Computed values

## rubidium nickel trichloride (space group P6_3/mmc, hexagonal)
DFT (PBE) results
maximum spin magnetic moment on a single atom: 1.457 μB
experiment: ordered moment 1.5 μB (hexagonal, for Ni, 4.2 K)

## triclinic CuWO4 (space group P-1)
DFT (PBE) results
maximum spin magnetic moment on a single atom: 0.607 μB
experiment: ordered moment 0.67 μB (for Cu)

## sodium ferrite (space group C2/m, monoclinic)
DFT (PBEsol) results
maximum spin magnetic moment on a single atom: 3.578 μB
experiment: NaFeO2 (β, Pna21): ordered moment 4.2 μB (for Fe, 290 K)

## bismuth iron oxide (space group P4mm, tetragonal)
r2SCAN meta-GGA results
maximum spin magnetic moment on a single atom: 3.909 μB
experiment: BiFeO3 (R3c): ordered moment 3.8 μB (for Fe, approximate)